DFT results

When MgNb2O6 (space group Pbcn) is calculated with HSE06+D3, the E_f is -2.83 eV per atom. Measurements on it find a formation enthalpy of -2576 kJ/mol (powder, DSC heat of reaction of MgO with Nb2O5).
When MnVF₅ (space group Immm) is calculated with r²SCAN+SOC, the V orbital magnetic moment (spin quantization axis along c) is -0.046 μ_B.
When Sr₂CaPd (space group Pnma) is calculated with r²SCAN, the density is 3.63 g/cm3, the formation energy with respect to competing phases is 20 meV atom⁻¹, the atomisation energy per atom is 2.81 eV per atom and the density of states at the Fermi level is 0.60 per eV per atom.
When Sr₂Mg₂Zn (space group C2/c) is calculated with r²SCAN, the C44 is 14.9 GPa, the C55 is 16.9 GPa, the C66 is 11.1 GPa, the C15 is -7.8 GPa, the C25 is 2.2 GPa and the C35 is 2.1 GPa.